- Mg3PtGa3Ge2 (space group P-62m): LDA ΔE_f -0.40 eV/atom
- Heusler Ni2TiGa (space group Fm-3m): r²SCAN superconducting pairing gap 0.76 meV, relative spread of SC gap values 55 %, λ_L 66 nm, ξ 46 nm, electronic specific heat coefficient γ including electron-phonon enhancement 14 mJ/(K² mol of formula units), sum of the spin-up and spin-down DOS at the Fermi energy 0.84 per eV per atom
- ScIn2AlN4 (space group R3m): LDA ΔE_f -1.10 eV/atom
- Sc4Zr3O12 (space group P1): r²SCAN (remark: signs depend on the cell's orientation) piezoelectric constant d11 0.1 pC/N, piezoelectric constant d12 -0.4 pC/N, piezoelectric constant d13 0.3 pC/N, piezoelectric constant d14 -0.3 pC/N, piezoelectric constant d15 -0.6 pC/N, piezoelectric constant d16 0.2 pC/N
- BaCaGa4O8 (space group Imm2), Ga antisite on the Ca site (GaCa): r²SCAN with HSE06 band edges zero-phonon transition energy for hole capture by the q = -1 defect 3.85 eV, Franck-Condon shift d_FC for capture of a hole by a center of charge -1 1.07 eV, average phonon energy for hole capture in charge state -1 49 meV, lower limit on the Huang–Rhys factor for hole capture by a center of charge -1 22.0, photoluminescence peak energy for radiative recombination of a valence-band hole with the defect in charge state -1 2.78 eV
- InNbO3 (space group P4mm): HSE06 atomic volume 16.6 Å³/atom
- ZrRuFeGe (space group F-43m): SevenNet-0 (machine-learned potential) ΔE_f -0.42 eV/atom
- Cd6SSe2Te3 (space group Cm), Mg on the Cd site (MgCd) (site 5 of 6), on 1 of 18 sublattice sites: PET-MAD-S 1.6 (machine-learned potential) substitution energy -1.42 eV
- Ca2BiSbO6 (space group R-3): r²SCAN vibrational frequency with the highest IR intensity 362 cm-1, intensity of the strongest infrared line 3176 km/mol, total infrared intensity 9741 km/mol, wavenumber of the highest-lying longitudinal polar phonon 679 cm-1
- amorphous 69.2HfO2–22.7TiO2–8.1Al2O3 (mol%): r²SCAN (remark: a learned potential made the glass) static relative permittivity 18.554
- GaSe (space group C2/m), Sb on the Se site (SbSe), lattice site 4i, frac. coords [0.34, 0, 0.32]: r²SCAN+rVV10 with HSE06 band edges (remark: further charges may be stable) transition level ε(0/1-) measured from the VBM 0.54 eV, transition level ε(0/1-) measured down from the CBM 1.62 eV
- K3Pt4Pb4 (space group I-43m): r²SCAN, with independent particles extinction coefficient κ of the film at a wavelength of 248 nm 1.58, film refractive index at 248 nm 1.41
- InSbS4 (space group Imma), at 300 K: r²SCAN lattice contribution to the thermal conductivity 4.9 W m⁻¹ K⁻¹, lattice thermal conductivity κ_pure of isotopically pure material 4.9 W m⁻¹ K⁻¹, lattice thermal conductivity at a crystallite size of 100 nm 2.7 W m⁻¹ K⁻¹, lattice thermal diffusivity 3.1 mm²/s, ρc_v 1.57 MJ/(m³ K), heat-capacity-weighted anharmonic linewidth (% of frequency) 2.2
- SbAsOS2 (space group Cmc21): HSE06+D3(BJ) calculated electronic band gap 1.63 eV
- Sn2GeS4 (space group P21/c): r²SCAN+rVV10 calculated electronic band gap 1.67 eV
- YPO4 (space group P21/c), holes: r²SCAN + SOC (remark: The holes are so heavy that they may hop rather than move in bands, which the calculation assumes) peak thermoelectric power factor per relaxation time at 300 K 10 ×10¹⁰ W/(m K² s), peak thermoelectric power factor per relaxation time at 600 K 14 ×10¹⁰ W/(m K² s), peak thermoelectric power factor per relaxation time at 900 K 14 ×10¹⁰ W/(m K² s)
- SrAu2Al3 (space group C2/m): r²SCAN bare intraband plasma frequency ħω_p 4.53 eV, minimum unscreened plasma energy over polarizations 3.25 eV, lowest plasmon energy 13.21 eV, localized surface plasmon resonance quality factor −ε_1/ε_2 at 633 nm 0.50, solar absorptance at zero transmittance 36 %, visible transmittance T_vis at a film thickness of 10 nm 36 %
- Ti4PdAg (space group Cmmm): MACE-MPA-0 (machine-learned potential) ΔE_f -0.25 eV/atom
- rhombohedral RbNdS2 (10-14)/cubic PbTe (110) interface: r²SCAN+rVV10 interfacial work of separation 0.412 J m-2, shortest interfacial contact distance 2.89 Å, interface dipole potential -0.912 eV
- stibnite-type BiSbSe3, Ni on the Sb site (NiSb): r²SCAN+rVV10 with HSE06 band edges 300 K emission peak width (FWHM) for capture of a CBM electron by the 0 charge state 0.36 eV
- Rh3Pt7 (space group C2/m): r²SCAN shear elastic modulus 94.6 GPa, Young's modulus 251 GPa, Poisson's ratio 0.33, density 18.6 g/cm^3, incompressibility K 242 GPa, universal anisotropy index A^U 0.46
- Ag3InSnBi (space group R3): PBEsol atomic volume 21.8 Å³/atom
- CaGa2O4 (space group Pna21), Ga antisite on the Ca site (GaCa), Wyck. 4a, frac. coords. 0.18 0.49 0.05, most defect-favoring growth limit: r²SCAN with HSE06 band edges charge-state +1 formation energy (E_F at the VB maximum) -2.22 eV, charge-state -1 formation energy (E_F at the VB maximum) 6.43 eV
- Ca8Al (space group I4/mmm): r²SCAN elastic modulus c11 42.1 GPa, elastic modulus c12 4.9 GPa, elastic modulus c13 15.9 GPa, elastic modulus c33 29.0 GPa, elastic modulus c44 21.7 GPa, elastic modulus c66 5.1 GPa
- Ta2O5 (space group I41/amd): HSE06 calculated lowest direct bandgap 4.31 eV [measured: Ta2O5 (Amm2): band gap 4.0 eV (powder, diffuse reflectance)]
- TiIrSi (space group Pnma): r²SCAN root-mean-square displacement of silicon atoms along a at 298 K 0.067 Å, u_rms(Si) along b at 298 K 0.063 Å, root-mean-square displacement of silicon along the c axis at 298 K 0.068 Å
- BaPdPtIn2 (space group P4/nmm): r²SCAN density 9.03 g/cm^3
- Se2S (space group P21), (001) biaxial strain, ε = -1.2%: rev-vdW-DF2 (remark: doubtful: it relaxed to a cell whose proportions differ from the given one's by over 8%) CBM effective mass 0.35 m_e
- Zr3Nb3N4 (space group R32), keeping the Zr3Mo3N4 lattice: HSE06 electronic density of states near the Fermi level (within about 0.2 eV) 0.436 states/eV per atom
- GdNiGeSi (space group Cmcm): r²SCAN ρλ along the worst axis 41.7 ×10⁻¹⁶ Ω m²
- Si (110) with a C49-TiSi2 overlayer, with segregated O: r²SCAN interfacial energy σ -0.09 J m-2
- MgCu2Zn4 (space group R-3m), (0001) facet, 6.2 Å thick film: r²SCAN+D3(BJ)-ATM (remark: doubtful) electronic density of states near the Fermi level (within about 0.2 eV) 0.365 states/eV per atom